r2SCAN predicts that cubic Ba<sub>4</sub>CaO<sub>12</sub>Sn<sub>3</sub> (Im-3m) has a logarithmic volume derivative of the magnetic moment of 0.23 and a bulk modulus (K) of 123 GPa.

r²SCAN+U+rVV10 predicts that MoRb2I2Br4 (C2/m, #12) has a separation of the two highest valence bands in the VBM spin channel of 0.00 eV.

PBEsol + spin-orbit coupling predicts that tetragonal B<sub>2</sub>CRh<sub>2</sub>Th (I4/mmm) has a resistivity ρ at 300 K of 13.0 μΩ·cm.

r²SCAN with HSE06 band edges predicts that an interstitial Ta atom in baddeleyite (O<sub>2</sub>Zr) (remark: further charges may be stable) has a charge-state transition level (+5/+4) referenced to the VBM of 2.25 eV, a charge-state transition level (+5/+4) under the CBM of 2.96 eV, a charge-state transition level (+4/+3) referenced to the VBM of 3.02 eV, a charge-state transition level (+4/+3) under the CBM of 2.19 eV, a charge-state transition level (+3/+2) referenced to the VBM of 3.28 eV and a charge-state transition level (+3/+2) under the CBM of 1.93 eV.

r2SCAN predicts that Al2ErGe2 (P-3m1, #164) has an Al–Ge nearest-neighbor distance of 2.53 Å and an Er–Ge nearest-neighbor distance of 2.96 Å.

r2SCAN gives Fe2Ge (Pnma) a n(Fe 3d) per atom summed over filled states of 6.8, an occupied Fe 3d band center relative to the Fermi level of -2.86 eV, a n(Ge 4s) per atom summed over filled states of 1.5, an occupied Ge 4s band center relative to the Fermi level of -9.62 eV, a n(Ge 4p) per atom summed over filled states of 3.1 and an occupied Ge 4p band center relative to the Fermi level of -4.50 eV.

r2SCAN predicts that monoclinic PbRhSr (C2/m) has a density of electronic states at ε<sub>F</sub> of 0.45 per eV per atom.

r2SCAN gives trigonal Li<sub>2</sub>N<sub>4</sub>Zr<sub>3</sub> (P-3m1) an average volume per atom of 11.2 Å³ per atom.

Experiment gives bulk AgCuS (room-temperature orthorhombic (beta), Cmc21) a band gap of 0.9 eV (optical diffuse reflectance). sX-LDA gives the (100) face of orthorhombic AgCuS (Pnma) (thickness t = 11.9 Å) a theoretical E<sub>gap</sub> of 0.82 eV.

r2SCAN predicts that orthorhombic Ir<sub>3</sub>Li (Imm2) has a CIELAB lightness L* of 84, an a* coordinate in CIELAB color space of 1, a b* of -2 and a C* of 2.

r²SCAN with HSE06 band edges predicts that Al on the Li site in α-AlLi<sub>5</sub>O<sub>4</sub> (Wyckoff site 8c, atomic coordinates 0.1, 0.14, 0.13) (remark: further charges may be stable) has an emission bandwidth at 300 K for hole capture by a center of charge +1 of 0.93 eV.

Boltzmann equation in the hybrid HSE06 gives 2H-CuO<sub>2</sub>Sc (temperature: 300) a HSE06-BTE ⟨κ<sub>l</sub>⟩ at 300 K of 32.30 W/(m K), a HSE06 Boltzmann-transport lattice thermal conductivity κ<sub>l</sub> along the poorest-conducting direction at 300 K of 23.75 W/(m K), a κ<sub>L</sub>,max/κ<sub>L</sub>,min at 300 K (HSE06, BTE) of 2.08, an average fractional linewidth Γ/ω at T = 300 K from the HSE06 phonon BTE of 1.13 % and a relative coherence contribution to the lattice thermal conductivity at 300 K (BTE, HSE06) of 0.68 %.

PET-OMat (a learned potential that was trained on PBE), at its own relaxed structure and not DFT's predicts that half-Heusler NiSnZr (F-43m) has a ΔH<sub>f</sub> of -0.68 eV atom⁻¹.

PBEsol predicts that trigonal BaIrO<sub>6</sub>Sc (P312) has a magnetization M of 0.22 Bohr magnetons per atom.

PET-OMAD-S (machine-learned potential) gives monoclinic MgS<sub>3</sub>SeZn<sub>3</sub> (Cm) a ΔH<sub>f</sub> of -0.92 eV atom⁻¹.

r2SCAN predicts that CaLa2Ag2Al7 (R-3m) has an elastic constant C<sub>11</sub> of 130 GPa, an elastic constant C<sub>12</sub> of 32.8 GPa, an elastic constant C<sub>13</sub> of 49.8 GPa, an elastic constant C<sub>33</sub> of 144 GPa, an elastic constant C<sub>44</sub> of 46.2 GPa and an elastic constant C<sub>14</sub> of -4.6 GPa.

r2SCAN predicts that tetragonal LaMg<sub>2</sub>NSn (P4/mmm) has a C<sub>abs</sub>/V of a small sphere in water (400–700 nm) of 13 μm²/μm³ and a C<sub>abs</sub>/V of a small sphere in water (700–1350 nm) of 4.4 μm²/μm³.

r2SCAN gives amorphous Ta38Ni26B22W14 (remark: a learned potential made the glass) a specific mass of 14.0 g cm⁻³.

r2SCAN predicts that cubic Al<sub>3</sub>Co<sub>4</sub>Ge (Im-3m) has a volumetric mass density of 7.06 g cm⁻³, a formation energy with respect to competing phases of 19 meV/atom, a cohesive energy (E<sub>coh</sub>) of 4.60 eV atom⁻¹ and a Fermi-level density of states of 0.24 per eV per atom.

r2SCAN gives orthorhombic CaF<sub>5</sub>Sc (Immm) (remark: without LO-TO splitting) an ω<sub>max</sub>(Γ) of 551 cm^-1.

AM05 gives tetragonal In<sub>6</sub>PtSr (P4/mmm) an electronic DOS in a window of about ±0.2 eV centered on the Fermi energy of 0.333 states/eV per atom.

r²SCAN+rVV10 predicts that KSrInAs2 (C2/m) has an average Bader charge of K of 0.76 e, an average Bader charge of Sr of 1.40 e, an average Bader charge of In of 0.66 e and an average Bader charge of As of -1.41 e.

r²SCAN+rVV10 predicts that monoclinic Ba<sub>4</sub>BrI<sub>2</sub>P (P2/m) has a bulk resistivity times mean free path along the axis where the product is largest of 40.1 ×10⁻¹⁶ Ω m².

r2SCAN gives InAuI2 (C2/m) (+0.5% uniaxial strain along [100]) a theoretical E<sub>gap</sub> of 0.60 eV.

r²SCAN+rVV10 gives Al(111)/CaF<sub>2</sub>(111) (fluorite structure) (remark: this method failed a lab check: a work of adhesion's change between two substrates) an ideal work of separation (W<sub>sep</sub>) of 0.350 J/m2, a work of adhesion (limited to the metal's work of cohesion) of 0.355 J/m2 and a Young's contact angle of 131 deg.

r²SCAN+rVV10 gives amorphous Zn65Al14Si13Sn8 oxide (remark: a learned potential made the glass; this method failed its lab check; its conductivities tend to be low) a κ<sub>AF</sub>(600 K) of 0.827 W/(m K).

r²SCAN+rVV10 predicts that triclinic C<sub>30</sub>H<sub>34</sub>O<sub>2</sub> (P-1) has an energy above the ground-state hull of 123 meV/atom, a cohesive energy (E<sub>coh</sub>) of 4.91 eV atom⁻¹ and a volumetric mass density of 1.27 g cm⁻³.

r²SCAN+rVV10 predicts that the (001) face of monoclinic SbSc<sub>4</sub>Te<sub>4</sub> (C2/m) (terminated by Te over Sc, Te and Sc) has a Δz of surface Te (positive away from the slab center) of 0.06 Å.

r²SCAN+rVV10 predicts that monoclinic Al<sub>2</sub>Br<sub>2</sub>SSe (Cm) has an electron mass parallel to the b-axis of 0.19 m0, an electron mass 3° off the c-axis of 1.4 m0 and an electron eff. mass (3° off the (100) normal) of 20 m0.

r2SCAN gives tetragonal AgCu<sub>2</sub>InSn<sub>8</sub> (I4/mmm) a ΔH<sub>f</sub> of 0.13 eV atom⁻¹.

r2SCAN gives LiPtIn2 (Fm-3m) a plasma frequency of 7.33 eV, a v<sub>F</sub>,rms of 12.6 ×10⁵ m/s and a ρ<sub>0λ</sub> product of 11.9 ×10⁻¹⁶ Ω m².

HSE06 predicts that CeK2Br4F2 (C2/m, #12) has a theoretical E<sub>gap</sub> of 2.23 eV.